Computed values

Q: What does HSE give for CH5N5O (Fdd2, No. 43)?
A: The calculated VBM–CBM gap is 5.16 eV.

Q: What does HSE give for NaLaS2 (R-3m, No. 166)?
A: The calculated VBM–CBM gap is 3.33 eV.

Task: estimate the HSEsol result for Pb3SnS2Se2 (Pmm2, No. 25) (ε_[100] = +1.5%, uniaxial).
Answer: calculated VBM–CBM gap 0.31 eV

Q: What does HSE give for SnGe3Si10 (R3m, No. 160) (+2% biaxial strain parallel to (0001))?
A: The calculated VBM–CBM gap is 0.30 eV.

Q: What does DD-RSH-CAM with spin-orbit coupling give for MgAl2Te2S2 (R-3m, No. 166)?
A: The calculated VBM–CBM gap is 3.25 eV.

Task: estimate the HSE result for KLiHgTe2 (I-4m2, No. 119).
Answer: calculated VBM–CBM gap 1.34 eV

Task: estimate the r²SCAN result for Fe2BiO (I41/amd).
Answer: calculated VBM–CBM gap 0.00 eV

Task: estimate the LMBJ result for KBaBiWO6 (F-43m).
Answer: calculated VBM–CBM gap 3.00 eV

Q: What does HSE give for SrLa2SnO6 (R-3, No. 148) (ε_[11-20] = -1.5%, uniaxial)?
A: The calculated VBM–CBM gap is 5.39 eV.

Task: estimate the HSE12s result for TiNbRh6In4 (I4/mmm, No. 139).
Answer: calculated VBM–CBM gap 0.00 eV

Task: estimate the r²SCAN result for LaTi2Fe9 (R-3m, No. 166).
Answer: calculated VBM–CBM gap 0.00 eV

Q: What does HSE give for MnAl3Sb3Se (R3m, No. 160)?
A: The calculated VBM–CBM gap is 0.94 eV.

Q: What does HSE give for NaLiCs2S2 (C2/m, No. 12)?
A: The calculated VBM–CBM gap is 2.98 eV.

In experiments on Sb (amorphous), the band gap is 0.1 eV.
Task: estimate the SCAN result for rhombohedral Sb.
Answer: calculated VBM–CBM gap 0.00 eV

Task: estimate the PBEsol+DMFT result for the Mn2CoZn(110) surface (P4mm, No. 99) (t_film = 6.0 Å).
Answer: calculated VBM–CBM gap 0.00 eV

Q: What does HSE give for BaPbAs (P2_1/m, No. 11)?
A: The calculated VBM–CBM gap is 0.00 eV.

Q: What does HSE give for Tl2US3 (P2_1/m, No. 11)?
A: The calculated VBM–CBM gap is 2.09 eV.

Q: What does HSE give for RbGe (I41/acd)?
A: The calculated VBM–CBM gap is 1.49 eV.

Task: estimate the HSE result for NbRu5NiAl5 (I-4m2, No. 119).
Answer: calculated VBM–CBM gap 0.00 eV

Q: What does r²SCAN+SOC give for the Ti4Mo3(010) surface (Cm, No. 8) (t_film = 7.9 Å)?
A: The calculated VBM–CBM gap is 0.00 eV.

Task: estimate the r²SCAN result for RbLa2Ti2TaO10 (P4mm).
Answer: calculated VBM–CBM gap 2.63 eV

Q: What does HSE give for RbC6HO4Cl2·2H2O (P2_1/c, No. 14)?
A: The calculated VBM–CBM gap is 2.01 eV.

Task: estimate the HSE result for K2SrNpSe4 (P2/m).
Answer: calculated VBM–CBM gap 2.14 eV

In experiments on unstrained MgTe (F-43m), the band gap is 3.5 eV (quoted in the Experimental column of Table 1).
Q: What does TASK give for MgTe (Fm-3m) (+1.5% biaxial strain in the (001) plane, other dimensions held)?
A: The calculated VBM–CBM gap is 2.27 eV.